tetragonal V<sub>2</sub>Ir<sub>3</sub>Zn in P4/mmm, No. 123, Cu atom occupying a Zn lattice site, 1 out of 4 by rev-vdW-DF2 (remark: doubtful: it includes the strain energy of another functional's geometry) => substitution energy 0.66 eV
orthorhombic Na<sub>5</sub>VO<sub>5</sub> in Pbcm, No. 57, (111) face, terminated by a half-occupied layer of Na<sub>4</sub>O<sub>2</sub> over 2 Na, from the bulk band edges by HSE06 => surface electron affinity 0.55 eV
tetragonal MnFeCu<sub>2</sub>Te<sub>4</sub> in P-42m, No. 111 by PBEsol => volume 23.4 Å³/atom
amorphous In<sub>0.59</sub>Sn<sub>0.31</sub>Al<sub>0.1</sub>O<sub>1.655</sub> by r²SCAN+rVV10 (remark: a learned potential made the glass) => density 6.428 g/cm³, Young's modulus 112.849 GPa, mean coordination of the cations 5.562, mean bond length 2.098 Å, formation energy -1.903 eV/atom
K3MnNp2Te6 in C2/m by r²SCAN+rVV10 => volume 34.8 Å³/atom
monoclinic KTl<sub>2</sub>RuBr<sub>8</sub> in P2/m, No. 10 by r²SCAN+rVV10 => reflectance (450 nm) 14 %, reflectance (550 nm) 15 %, reflectance (633 nm) 14 %, reflectance (650 nm) 14 %
rhombohedral Zn<sub>12</sub>InAl<sub>6</sub> in R-3m, No. 166 by r2SCAN => width of hyperbolic range 0.00 eV, mean interband ε2 from 800 to 2500 nm 109
orthorhombic NbVNiPt in Pmmm, No. 47 by r2SCAN => field gradient Vzz (Nb) 1.30 ×10²¹ V/m², quadrupole coupling size (Nb) 10.0 MHz, highest NQR line (Nb) 1.60 MHz, field gradient Vzz (V) 2.07 ×10²¹ V/m², field gradient's asymmetry (V) 0.62
hexagonal Hf<sub>2</sub>TeSe in P-6m2, No. 187 by HSE03 => density of states within about 0.2 eV of the Fermi level 0.250 states/eV per atom, mean Fermi velocity 4.828 10⁵ m/s
hexagonal InRuAs in P-62m, No. 189, lattice fixed to that of MgRuAs by r2SCAN => density of states within about 0.2 eV of the Fermi level 0.570 states/eV per atom
tetragonal ZrOTe in P4/nmm, No. 129, F atom occupying an O lattice site, growth conditions giving the lowest defect formation energy by r²SCAN+rVV10 with HSE06 band edges (remark: further charges may be stable) => formation energy with Fermi level at valence band top (charge 0) 1.01 eV
cubic SnTe, -1% (111) biaxial strain by N12 => volume 31.1 Å³/atom [experiment: unstrained SnTe (Fm-3m): volume 31.55 Å³/atom (diffraction)]
tetragonal CrNi<sub>2</sub>Al<sub>3</sub> in P4/mmm, No. 123, +1% (001) biaxial strain by r2SCAN (remark: not the ground state) => lattice constant a 2.917 Å, lattice constant c 8.838 Å, density 5.528 g/cm³, mean distance to the nearest neighbour 2.515 Å, shortest distance from Cr to its first shell of neighbours 2.619 Å, longest distance from Cr to its first shell of neighbours 3.020 Å
rhombohedral NaDySe<sub>2</sub> in R-3m, No. 166, at T = 600 K by r²SCAN+rVV10 => median speed (heat carriers along the best direction) 1.4 km/s, median lifetime (heat carriers along the best direction) 5.3 ps
Rb2MgMnCl6 in R-3m by r²SCAN+U+rVV10 shifted to the HSE06 gap => onset of direct absorption at 1 per μm 6.07 eV, calculated onset above band gap 0.77 eV, onset of direct absorption at 10 per μm 6.61 eV, direct absorption at 589 nm 0.00 per μm, efficiency of an ideal solar cell 0.5 μm thick by direct absorption 0.0 %
orthorhombic Ba<sub>4</sub>IrGa<sub>3</sub> in Pmm2, No. 25 by r2SCAN => interband ε2 (0.5 eV) 41, interband ε2 (0.75 eV) 25, interband ε2 (1 eV) 20, interband ε2 (1.25 eV) 19, interband ε2 (1.5 eV) 15, interband ε2 (2 eV) 14
antiperovskite Mg<sub>3</sub>BiN, hole-type charge carriers by r²SCAN + SOC (remark: The undoped crystal's own electrons and holes change the coefficient by 10 μV/K or more up to 10¹⁸ per cm³ at 900 K, and the second set's often at heavier doping and lower temperature too. Those values hang on the gap, and on giving electrons and holes the same relaxation time. r2SCAN usually makes a gap too narrow. HSE06 gives these bands a gap of 0.80 eV) => Seebeck coefficient at 600 K (doping 1e+18 per cm³) 480 μV/K, Seebeck coefficient at 600 K (doping 1e+19 per cm³) 287 μV/K, Seebeck coefficient at 600 K (doping 1e+20 per cm³) 121 μV/K, Seebeck coefficient at 600 K (doping 1e+21 per cm³) 48 μV/K
cubic Sr<sub>2</sub>ScCuO<sub>6</sub> in Fm-3m, No. 225 by PBEsol+DMFT => largest lasting moment of a d shell in the paramagnet 0.008 μB, largest instantaneous moment of a d shell 0.973 μB
KGeWO5 in C2/c by r²SCAN+U => hole mass (at 17° from the normal to the bc plane) 4.4 m_e, hole mass (at 17° from c) 5.8 m_e, hole mass (along b) 12 m_e
rhombohedral Na<sub>4</sub>Ce<sub>3</sub>PmS<sub>8</sub> in R-3m, No. 166 by r2SCAN => formation energy -2.09 eV/atom
FeSi-type RuSi in P2<sub>1</sub>3, No. 198, +3% [001] uniaxial strain by CHGNet 0.3.0 (machine-learned potential) => lowest optical phonon at the zone centre (negative if imaginary) 74.94 cm⁻¹
orthorhombic Ba<sub>2</sub>ZnP<sub>2</sub> in Ibam, No. 72 by WC => calculated band gap 0.50 eV
monoclinic ZrSnF<sub>6</sub> in P2/c, No. 13, native F interstitial by HSE06 => transition level above valence band (+1/-1) 1.82 eV, transition level below conduction band (+1/-1) 3.21 eV
monoclinic Zr<sub>4</sub>N<sub>3</sub> in C2/m, No. 12 by r2SCAN => shear modulus 111 GPa, Young's modulus 283 GPa, Poisson ratio 0.28, density 6.97 g/cm³, hydrostatic bulk modulus 209 GPa, universal anisotropy index 0.05
Sr2IrO3 in Immm by r2SCAN => field gradient Vzz (Sr) -0.21 ×10²¹ V/m², field gradient's asymmetry (Sr) 0.87, quadrupole coupling size (Sr) 1.55 MHz, highest NQR line (Sr) 0.242 MHz
DyCr2Si2 in I4/mmm, (103) surface, ending in Cr over Si by r2SCAN => surface energy 1.65 J/m2
CaInF5 in Immm by r2SCAN => field gradient Vzz (Ca) 5.64 ×10²¹ V/m², field gradient's asymmetry (Ca) 0.84, quadrupole coupling size (Ca) 5.57 MHz, highest NQR line (Ca) 1.10 MHz, field gradient Vzz (In) -4.18 ×10²¹ V/m², field gradient's asymmetry (In) 0.37
Y3Cu4Ge4 in Immm by r2SCAN => formation energy -0.70 eV/atom
monoclinic La<sub>4</sub>N<sub>2</sub>Te<sub>3</sub> in C2/c, No. 15 by rev-vdW-DF2 (remark: doubtful) => hole mass (harmonic mean over directions) 0.898 m_e
rhombohedral HgSnSe in R3m, No. 160 by r²SCAN+rVV10 => energy above hull 193 meV/atom, cohesive energy 2.43 eV/atom, density 6.27 g/cm³, formation energy with spin-orbit coupling -0.095 eV/atom
rhombohedral CdGa<sub>2</sub>Se<sub>2</sub> in R-3m, No. 166 by r2SCAN => bulk modulus 20 GPa
monoclinic Cs<sub>2</sub>RbFe(CN)<sub>6</sub> in P2<sub>1</sub>/c, No. 14 by r2SCAN => shear modulus 5.0 GPa, Young's modulus 13.5 GPa, Poisson ratio 0.35, density 2.58 g/cm³, hydrostatic bulk modulus 14.6 GPa, universal anisotropy index 0.72